Calculated properties

When LiCl (Fm-3m) at ambient pressure is measured, the linear thermal expansion coefficient is 46 10⁻⁶/K (literature value) and the heat capacity is 50.04 J/(mol K). When LiCl (cubic, Fm-3m) at ambient pressure is measured, the standard entropy is 59.3 J/(mol K) (298 K). When LiCl (rock salt, Fm-3m) at ambient pressure is measured, the Grüneisen parameter is 1.809 (295 K, from measured expansion, bulk modulus and Cp, ultrasonic pulse). With DFT (PBE), we obtain for B1 lithium chloride (LiCl) (at a pressure of 7.5 GPa) a mean linear thermal expansion coefficient at 300 K of 21.25 10⁻⁶/K, a mean Grüneisen parameter at 300 K of 1.552, a heat capacity at constant pressure at 300 K of 45.36 J/(mol K) and an entropy at 298.15 K of 48.42 J/(mol K).
Experiment gives Cu3TeS3Cl (R3m) a highest zone-centre phonon of 359 cm⁻¹ (powder, Raman). With PBEsol, harmonic, we obtain for Cu3TeS3Cl in #160 a vibrational entropy at 298 K by PBEsol of 287.2 J/(mol K), a lowest phonon among the waves that double the cell (negative if imaginary) by PBEsol of 35 cm⁻¹, a highest phonon at Γ without the LO shift by PBEsol of 350 cm⁻¹, a mean phonon frequency by PBEsol of 174 cm⁻¹, a zero-point energy by PBEsol of 32.4 meV per atom and a ratio of the lowest phonon gap's upper edge to its lower (1 if there is no gap) by PBEsol of 1.24.
Calculations on zirconium titanium boride (ZrTiB4) in #191 with r²SCAN, quasi-harmonic to first order, at constant pressure, with the electrons' part, if any yield a heat capacity at constant pressure at 300 K by r2SCAN of 93.6 J/(mol K).
With DFT (PBEsol), we obtain for L12 SnPt3 in #221 a lowest optical phonon at the zone centre (negative if imaginary) of 90.90 cm⁻¹, a mean linear thermal expansion coefficient at 300 K of 11.60 10⁻⁶/K, a mean Grüneisen parameter at 300 K of 3.180, a heat capacity at constant pressure at 300 K of 101.28 J/(mol K) and an entropy at 298.15 K of 174.12 J/(mol K).
With a learned potential, quasi-harmonic to first order, at constant pressure, on a structure that the potential relaxed and DFT didn't, we obtain for neodymium nickel arsenide (NdNi4As3) in #123 a heat capacity at constant pressure at 300 K by a learned potential of 193.6 J/(mol K).
With PET-OMAD-S (machine-learned potential), we obtain for Nb3W in Fm-3m a mean linear thermal expansion coefficient at 300 K of 7.336 10⁻⁶/K, a mean Grüneisen parameter at 300 K of 1.667, a heat capacity at constant pressure at 300 K of 96.48 J/(mol K) and an entropy at 298.15 K of 143.36 J/(mol K).
Calculations on lithium vanadium oxide (Li2VO3) in #15 with harmonic phonons (r²SCAN+U, with PBEsol+U's Born charges) yield a mean phonon frequency by r2SCAN+U of 410 cm⁻¹, a top of the phonon spectrum by r2SCAN+U of 931 cm⁻¹, a zero-point energy by r2SCAN+U of 76.2 meV per atom and a harmonic heat capacity at 298 K by r2SCAN+U of 108.0 J/(mol K).
Calculations on cesium cadmium phosphide (CsCdP) in #129 with a learned potential, harmonic, on a structure that the potential relaxed and DFT didn't yield a ratio of the lowest phonon gap's upper edge to its lower (1 if there is no gap) by a learned potential of 1.44, a zero-point energy by a learned potential of 23.5 meV per atom and a vibrational entropy at 298 K by a learned potential of 126.6 J/(mol K).
With DFT (PBEsol), we obtain for fluorite-type Sn2Pt a lowest optical phonon at the zone centre (negative if imaginary) of 130.4 cm⁻¹, a mean linear thermal expansion coefficient at 300 K of 11.69 10⁻⁶/K, a mean Grüneisen parameter at 300 K of 2.050, a heat capacity at constant pressure at 300 K of 75.21 J/(mol K) and an entropy at 298.15 K of 128.85 J/(mol K).
Measurements on Y (P63/mmc) find a Grüneisen parameter of 1 (295 K, from tabulated expansion), a heat capacity of 26.5 J/(mol K) (α, 298 K) and a standard entropy of 44.4 J/(mol K) (298.15 K, evaluated compilation). Calculations on hcp yttrium (Y) in #194 with DFT (PBEsol) yield a lowest optical phonon at the zone centre (negative if imaginary) of 87.96 cm⁻¹, a mean Grüneisen parameter at 300 K of 0.666, a heat capacity at constant pressure at 300 K of 25.73 J/(mol K) and an entropy at 298.15 K of 44.37 J/(mol K).
With a learned potential, harmonic, on a structure that the potential relaxed and DFT didn't, we obtain for cesium rubidium nickel fluoride (Cs5Rb2Ni2F11) in #107 a ratio of the lowest phonon gap's upper edge to its lower (1 if there is no gap) by a learned potential of 1.09, a zero-point energy by a learned potential of 32.2 meV per atom and a vibrational entropy at 298 K by a learned potential of 704 J/(mol K).
With PET-OMAD-S (machine-learned potential), we obtain for Al4Sb3As in #215 a mean linear thermal expansion coefficient at 300 K of 4.144 10⁻⁶/K, a mean Grüneisen parameter at 300 K of 0.496, a heat capacity at constant pressure at 300 K of 181.44 J/(mol K) and an entropy at 298.15 K of 254.56 J/(mol K).
With r²SCAN+rVV10, harmonic, at constant volume, we obtain for Lu2SF4 in R-3m a harmonic heat capacity at 298 K by r2SCAN of 150.5 J/(mol K).
With DFT (PBEsol), we obtain for ZnAl2Se4 in I-4 a mean linear thermal expansion coefficient at 300 K of 7.646 10⁻⁶/K, a mean Grüneisen parameter at 300 K of 0.610, a heat capacity at constant pressure at 300 K of 160.37 J/(mol K) and an entropy at 298.15 K of 231.21 J/(mol K).
With PBEsol, quasi-harmonic to first order, at constant pressure, with the electrons' part, if any, we obtain for TbNiIn2 intermetallic in #63 a heat capacity at constant pressure at 300 K by PBEsol of 100.0 J/(mol K).
With PBEsol, harmonic, at constant volume, we obtain for Zr3C2 in Fddd a harmonic heat capacity at 298 K by PBEsol of 98.0 J/(mol K).